Cu₂SiS₃ in Cmc2₁, vacant sulfur site, site 8b at 0.16 0.18 0.38
functional: DD-RSH-CAM
remark: further charges may be stable
ε(-1/0) − E_v: 2.23 eV
E_c − ε(-1/0): 0.77 eV
ε(-2/-1) − E_v: 2.30 eV
E_c − ε(-2/-1): 0.71 eV

ZnIn2TiO6 in R3, -1.5% uniaxial strain along [0001]
functional: DFT-PBEsol
low-frequency dielectric constant: 21.2

Li₇TaO₆ in R3, interstitial oxygen, in the growth that favours it most
functional: r²SCAN with HSE06 band edges
defect formation energy at mid-gap: 2.08 eV

InAlCr₂O₆ in R3
functional: r²SCAN+U
heat capacity per unit mass at constant volume and 298 K: 0.520 J/g·K

KTlIn2Se4 in P4/mcc, (310) surface
functional: r²SCAN+rVV10
E_surf: 0.43 J m⁻²

Sc₄Mg₁₁Si in P2₁/m
functional: DFT (r2SCAN)
energy change from FM to the most stable non-FM ordering: -41 meV per magnetic atom

Ga3N2 in I-4m2
functional: DFT (r2SCAN)
volumetric mass density: 6.11 g cm⁻³
signed distance to the hull of all other phases (positive above): 308 meV atom⁻¹
cohesive energy per atom: 3.83 eV/atom
total density of states (TDOS) at E_F: 0.17 per eV per atom

Nb₄Rh₄BiSb₃ in P4̄3m
functional: PET-OMat-S (machine-learned potential)
polycrystalline shear wave velocity: 1.828 km s⁻¹
Θ_D (elastic): 225.1 K

Mn2AuC in R-3m
functional: DFT (r2SCAN)
partial DOS of Mn 3d states at E_F per eV and Mn atom: 0.47
partial DOS of Au 5d states at E_F per eV and Au atom: 0.077
partial DOS of C 2p states at E_F per eV and C atom: 0.059

zinc-blende BeTe (110) on chalcopyrite AgGaTe₂ (101)
functional: r²SCAN+rVV10
work of interfacial separation: 0.23 J m⁻²
shortest interatomic distance across the interface: 2.49 Å
interfacial dipole: -0.09 eV

YP₂O₇ in Pa3̄
functional: DFT (r2SCAN)
elastic stiffness constant C11: 144 GPa
elastic stiffness constant C12: 61.6 GPa
elastic stiffness constant C44: 18.9 GPa

NaBeAsO₄ in I4̄
functional: DFT (r2SCAN)
Be–O nearest-neighbor distance: 1.63 Å
As–O nearest-neighbor distance: 1.69 Å
Na–O nearest-neighbor distance: 2.33 Å

Ca₄P₆O₁₉ in P1̄, oxygen-site carbon, site 2i at 0.39 0.73 0.72
functional: r²SCAN with HSE06 band edges
ε(+1/+2) − E_v: 2.25 eV
E_c − ε(+1/+2): 5.18 eV
ε(0/+1) − E_v: 2.64 eV
E_c − ε(0/+1): 4.80 eV
ε(-1/0) − E_v: 2.98 eV
E_c − ε(-1/0): 4.46 eV

Sc₂MgRh₄Ga in R3̄m
functional: DFT (r2SCAN)
average interband contribution to Im(ε) in the 800–2500 nm range: 39

bismuth diselenide (BiSe₂) in C2/m
functional: r²SCAN+rVV10
remark: without LO-TO splitting
top zone-centre optical mode: 284 cm^-1

Ba₂In in Pnma
functional: DFT (r2SCAN)
volumetric mass density: 4.83 g cm⁻³

KUSe₃ in Pnma
functional: hybrid DFT (HSE06)
calculated E_g (direct): 1.62 eV

CaPt₃O₆ in Cmmm
functional: DFT (r2SCAN)
single-axis rms displacement u_rms (Ca, 0 K): 0.046 Å
single-axis rms displacement u_rms (Pt, 0 K): 0.025 Å
single-axis rms displacement u_rms (O, 0 K): 0.049 Å

Ag₂CdSnS₄ in I4̄2m
functional: r²SCAN with spin–orbit coupling
remark: The undoped crystal's own electrons and holes change the coefficient by 10 μV/K or more up to 10¹⁸ per cm³ at 600 K and up to 10¹⁹ at 900 K, and the second set's often at heavier doping and lower temperature too. Those values, of which some even have their sign reversed, hang on the gap, and on giving electrons and holes the same relaxation time. r2SCAN usually makes a gap too narrow. HSE06 gives these bands a gap of 1.31 eV
intrinsic σ/τ along the a axis at 600 K: 0.011 ×10¹⁸ per Ω m s
intrinsic σ/τ along the a axis at 900 K: 0.16 ×10¹⁸ per Ω m s
intrinsic electrical conductivity in the c direction divided by the relaxation time at 600 K: 0.0093 ×10¹⁸ per Ω m s
intrinsic electrical conductivity in the c direction divided by the relaxation time at 900 K: 0.14 ×10¹⁸ per Ω m s

KTeS₃ in P1̄
functional: r²SCAN+rVV10
electron effective mass m_n* (density of states): 1.0 m_0
CB effective density of states at 300 K: 2.5e+19 cm⁻³
CB1–CB2 separation: 0.24 eV
m_h*: 2.6 m_0
density of states effective mass of holes: 4.4 m_0
VB effective density of states at 300 K: 2.3e+20 cm⁻³

La₄SbPTe₂ in P2/m
functional: r²SCAN+rVV10
interband ε_2 at 0.5 eV: 13
interband ε_2 at 0.75 eV: 7.4
interband ε_2 at 1 eV: 3.8
interband ε_2 at 1.25 eV: 1.8
interband ε_2 at 1.5 eV: 1.1
interband ε_2 at 2 eV: 3.7

Zr₃TiAl₈ in R3m
functional: DFT (r2SCAN)
partial DOS of Zr 4d states at E_F per eV and Zr atom: 0.49
partial DOS of Ti 3d states at E_F per eV and Ti atom: 0.68
partial DOS of Al 3p states at E_F per eV and Al atom: 0.023

CdTe (001) contacted by TiB
functional: r²SCAN with HSE06 band edges
remark: this method failed its lab check
n-type Schottky barrier height: 0.42 eV
p-type Schottky barrier height: 0.82 eV

Y₂Zn₂GeSi in Pmmn
functional: DFT (r2SCAN)
volume-specific absorption cross-section σ_abs/V of a small sphere in H₂O (400–700 nm): 14 μm²/μm³
volume-specific absorption cross-section σ_abs/V of a small sphere in H₂O (700–1350 nm): 6.7 μm²/μm³

Mg₃Ag₂Zn₂Ga₄ in P3̄m1
functional: DFT (r2SCAN)
electronic DOS at the Fermi energy: 0.30 per eV per atom

tungsten mononitride (WN) in Pm3̄m, +1% biaxial strain in the (001) plane
functional: MACE-MPA-0 (machine-learned potential)
V/N: 12.0 Å³/atom
experiment: unstrained WN (P-6m2): volume = 10.23 Å³/atom (diffraction)

Cu₄ZrTe₄ in I4̄2m
functional: r²SCAN+rVV10 and r²SCAN
remark: signs depend on the cell's orientation
piezoelectric charge coefficient d14: 0.4 pC/N
piezoelectric charge coefficient d36: -0.5 pC/N

BaLaCu2Sb2 in P-3m1
functional: DFT-PBEsol
remark: doubtful: two programs disagree under PBEsol
ħω_p,c: 0.766 eV

InB₃N₃P in Amm2, at 6 GPa
functional: DFT-PBEsol
cell length a: 2.593 Å
b-axis lattice constant: 8.430 Å
lattice constant c: 9.055 Å
volumetric mass density: 3.696 g cm⁻³
average nearest-neighbor distance ⟨d_NN⟩: 1.555 Å
shortest In–X distance (X in the first shell): 2.184 Å

R-3m NaLuS2(0001) on I4/mmm Bi2O2Se(101)
functional: r²SCAN+rVV10
work of interfacial separation: 1.09 J m⁻²
shortest interatomic distance across the interface: 2.28 Å
interfacial dipole: -1.65 eV

C₂H₁₂Br₄HgN₂O in P2₁/m
functional: r²SCAN+rVV10
electric field gradient (EFG) V_zz at oxygen nuclei: -16.7 ×10²¹ V/m²
η_Q(O): 0.64
O NQCC (absolute value): 10.3 MHz
max. NQR freq. (O): 2.90 MHz

Na₂U(PO₄)₂ in P3̄
functional: r²SCAN+U
number of electrons in occupied 2p states per O atom: 5.0
occupied O 2p band center relative to the valence band maximum: -4.05 eV